First-principles data

Al2ZnPd2Sc (P-3m1) was studied in r²SCAN, where its bulk modulus K equals 118 GPa.
cubic rubidium tetrahydridoborate (F-43m) was studied in vdW-DF2, where its bulk modulus K equals 15 GPa. As measured, RbBH4 (Fm-3m) has a bulk modulus of 14.5 GPa.
Within MACE-MPA-0 (machine-learned potential), RuNbZrC (P-6m2) is found to have a bulk modulus K of 198 GPa.
Within r²SCAN, WHf2Si2 (P4/mbm) is found to have a bulk modulus K of 191 GPa.
Within MACE-MPA-0 (machine-learned potential), Sc3MoSn2N2 (P3m1) is found to have a bulk modulus K of 111 GPa.
Within r²SCAN, In4AgLa5 (P4/mmm) is found to have a bulk modulus K of 50 GPa.
Within PET-OMat-S (machine-learned potential), Co5Ir2Ag3 (P3m1) is found to have a bulk modulus K of 168 GPa.
Within HSEsol, rock-salt CsF (Fm-3m) is found to have a bulk modulus K of 26 GPa. In the lab, it shows a bulk modulus of 25 GPa (295 K, average of room-temperature measurements in Landolt-Börnstein).
γ''-iron mononitride was studied in PBEsol, where its bulk modulus K equals 302 GPa. Experiment gives FeN (P63/mmc) a bulk modulus of 198 GPa (synchrotron powder XRD in a diamond anvil cell).
Within r²SCAN, Mg3YLa2 (P4/mmm) is found to have a bulk modulus K of 37 GPa.
Within r²SCAN, Er3Cu4Si4 (Immm) is found to have a bulk modulus K of 119 GPa.
Within r²SCAN, ScAgSi2O6 (C2/c) is found to have a bulk modulus K of 124 GPa.
Within r²SCAN+rVV10, Zn2SrBa (R3m) is found to have a bulk modulus K of 17 GPa.
Within r²SCAN, AlMnCo2 (Fm-3m) is found to have a bulk modulus K of 198 GPa.
Sr2RuGa2 (C2/m) was studied in r²SCAN, where its bulk modulus K equals 39 GPa.
Within r²SCAN+rVV10, Bi16Te3 (R-3m) is found to have a bulk modulus K of 36 GPa.
Y2Pd4GaSi3 (P-4m2) was studied in r²SCAN, where its bulk modulus K equals 138 GPa.
Within r²SCAN+rVV10, Au2TeS (Cm) is found to have a bulk modulus K of 31 GPa.
BeAl2O4 (Pnma) was studied in r²SCAN, where its bulk modulus K equals 237 GPa. Measurements on it find a bulk modulus of 242 GPa.
Within PBEsol, Pt3CoCa2 (R-3m) (remark: not the ground state) is found to have a bulk modulus K of 129 GPa.
rhombohedral Fe7Th2 (R-3m) was studied in r²SCAN, where its bulk modulus K equals 115 GPa.
Zn7Co5Mg (Imm2) was studied in r²SCAN, where its bulk modulus K equals 117 GPa.
Within r²SCAN, Rh3Cr3S8 (P-1) is found to have a bulk modulus K of 99 GPa.
Ni5CoLi3Ge3 (Imm2) was studied in PBEsol, where its bulk modulus K equals 154 GPa.